{"compound": "AlAuNb", "space_group": "I4mm, tetragonal", "method": "WC", "average DOS within approximately ±0.2 eV of the Fermi level [states/eV per atom]": 0.573, "average v_F [10⁵ m/s]": 3.827}
{"compound": "Fe2AgCl6", "space_group": "C2, monoclinic", "method": "r2SCAN+U+rVV10", "conduction-band density-of-states effective mass [m_e]": 10, "effective density of states at the conduction band edge at room temperature [cm⁻³]": 8e+20, "splitting between the lowest CB and the next like-spin CB [eV]": 0.01, "energy offset to the CBM of the other spin channel [eV]": 1.78, "hole eff. mass [m_e]": 5.3, "density-of-states mass m_d* for holes [m_e]": 4.0}
{"compound": "Al2CuNiMn2", "space_group": "C2/m, monoclinic", "method": "DFT (r2SCAN)", "bulk modulus B_0 [GPa]": 117}
{"compound": "Ni2SmSi2", "space_group": "I4/mmm, tetragonal", "method": "DFT (r2SCAN)", "remark": "4f levels left out", "calculated energy band gap [eV]": 0.0}
{"compound": "β-lithium orthovanadate", "observed": "highest zone-centre phonon 884 cm⁻¹ (powder, infrared absorption)", "method": "DFT (r2SCAN)", "remark": "without LO-TO splitting", "ω_max(Γ) [cm^-1]": 852}
{"compound": "P63mc CdS(11-20) on P42/mmc PtS(101)", "method": "r2SCAN+rVV10", "work of separation (WoS) [J/m²]": 1.03, "shortest film–substrate distance [Å]": 2.39, "dipole-induced potential shift at the interface [eV]": 0.01}
{"compound": "CuGdOSe", "space_group": "P4/nmm, tetragonal", "method": "DFT (r2SCAN)", "F_vib(50 K) [meV atom⁻¹]": 35, "F_vib(100 K) [meV atom⁻¹]": 31, "F_vib(200 K) [meV atom⁻¹]": 10, "F_vib(298 K) [meV atom⁻¹]": -21, "F_vib(600 K) [meV atom⁻¹]": -157, "F_vib(1000 K) [meV atom⁻¹]": -396}
{"compound": "AgIn2AlF6", "space_group": "Fm-3m", "method": "DFT (PBEsol)", "ΔE_f [eV per atom]": -2.2}
{"compound": "Hg2GeO4", "space_group": "Fddd, orthorhombic", "system": "antisite Ge on the Hg sublattice (Ge_Hg)", "method": "hybrid DFT (HSE06)", "remark": "further charges may be stable", "(2+/+) thermodynamic transition level above the valence band edge [eV]": 2.11, "(2+/+) thermodynamic transition level below the conduction band edge [eV]": 0.18, "(+/0) thermodynamic transition level above the valence band edge [eV]": 2.24, "(+/0) thermodynamic transition level below the conduction band edge [eV]": 0.04}
{"compound": "TaWNb2C4", "space_group": "Pmm2", "method": "PET-OMat-S (machine-learned potential)", "G_H [GPa]": 146.7, "polycrystalline Young's modulus (Hill) [GPa]": 378.4, "Poisson's ratio ν_H in the Hill approximation": 0.289, "polycrystalline longitudinal sound velocity [km s⁻¹]": 6.736, "transverse elastic wave velocity in the polycrystal [km s⁻¹]": 3.667, "Debye temperature from elastic constants [K]": 541.3}
{"compound": "ZnGe(PO4)2", "space_group": "C2/m", "method": "DFT (r2SCAN)", "Zn RMS displacement per axis at 298 K [Å]": 0.128, "Ge RMS displacement per axis at 298 K [Å]": 0.062, "P RMS displacement per axis at 298 K [Å]": 0.061, "O RMS displacement per axis at 298 K [Å]": 0.079}
{"compound": "Ge5Si3", "space_group": "P-4m2", "method": "DFT (PBEsol)", "calculated direct band gap [eV]": 0.393}